Simulation summary

When BaYFe4O7 [P21, #4] is calculated with r2SCAN, the ΘCW is -361 K.
We ran r2SCAN+U on Cr4OF11 [P1, #1] and found that its ΘCW is 560 K.
When BaAg2F6 [C2/c] is calculated with r2SCAN, the ΘCW is -129 K.
We ran r2SCAN+U+rVV10 on linarite (PbCu(SO4)(OH)2) and found that its ΘCW is 25 K. As measured, it has a Curie-Weiss temperature of 27 K (from the ²⁰⁷Pb NMR shift, on a natural single crystal).
When TiW2 [P-3m1] is calculated with r2SCAN, the ΘCW is 118 K.
We ran r2SCAN+U on Sr2FeWO6 [P-1, #2] and found that its ΘCW is -12 K.
We ran r2SCAN+U+rVV10 on FeIrCl6 [P-31c, #163] and found that its ΘCW is -21 K.
When RbLiReCl6 [P-31c, #163] is calculated with r2SCAN+rVV10, the ΘCW is -19 K.
We ran r2SCAN on Sc5CoIn2 [Pbam] and found that its ΘCW is 219 K.
We ran r2SCAN on AgMg(SO4)2 [C2/m] and found that its ΘCW is -78 K.
We ran r2SCAN+U+rVV10 on Cu2U3O8(CO3)2(OH)2·4H2O [P-1, #2] and found that its ΘCW is 0.67 K.
We ran r2SCAN+U on TlFeSbF6 [P1, #1] and found that its ΘCW is -0.47 K.
We ran r2SCAN+U on KCr3O8 [C2/m] and found that its ΘCW is -8.7 K.
We ran r2SCAN+U on Ba2CrO4 [Pnma] and found that its ΘCW is -1.4 K.
We ran r2SCAN+U on BaCu(SeO4)2 [P-1, #2] and found that its ΘCW is 1.5 K.
We ran r2SCAN on Sc2Mn3Co [Cmcm, #63] and found that its ΘCW is -994 K.
We ran r2SCAN on Cs7Fe4S8 [Cc, #9] and found that its ΘCW is 70 K.
When FeTi(PO4)2 [P21/m, #11] is calculated with r2SCAN+U, the ΘCW is -11 K.
We ran r2SCAN+U on Li2FeF6 [P42/mnm, #136] and found that its ΘCW is -4.2 K.
When BaCoF4 [I4/mcm, #140] is calculated with r2SCAN+U, the ΘCW is 0.38 K.
When VIrGa [P-62m, #189] is calculated with r2SCAN (remark: With all its spins parallel, the crystal lies 22 meV per spin above this order in r2SCAN, which is far less than in the model. So its spins don't follow the model, and none of these values can be relied on), the ΘCW is -363 K.
When ordered Ba0.5Sr0.5CuO2 [P4/mmm, #123] is calculated with r2SCAN, the ΘCW is -354 K, the magnon bandwidth is 515 meV and the fastest spin-wave speed is 110 km s⁻¹.
When Cs3OsF7 [P4/mbm, #127] is calculated with r2SCAN, the ΘCW is -0.53 K.
When CsNaCoCl4 [P21/m, #11] is calculated with r2SCAN+U+rVV10, the ΘCW is -3.8 K.
We ran r2SCAN on Na2GdIO6 [P21/c, #14] and found that its ΘCW is -1.3 K.
When GdBiO4 [C2/c] is calculated with r2SCAN, the ΘCW is -4.8 K.
We ran r2SCAN on CaMn2Bi2 [P-3m1, #164] and found that its ΘCW is -1100 K.
We ran r2SCAN on V3RhAu [I4mm] (remark: The state that began with all its spins parallel has lost its moments, and lies 2.0 meV per spin above this order in r2SCAN, which is far less than parallel spins do in the model. So its spins don't follow the model, and none of these values can be relied on) and found that its ΘCW is -273 K.
We ran r2SCAN on LaCrPoO6 [P-31c, #163] and found that its ΘCW is -410 K.
We ran r2SCAN+rVV10 on C18H34CoN4O14 [P-1] and found that its ΘCW is -0.30 K.
When Y5Ga2Sn [I4/mcm, #140] is calculated with r2SCAN, the ΘCW is 24 K.
When K2VBr6 [C2/m] is calculated with r2SCAN+U+rVV10, the ΘCW is 2.3 K.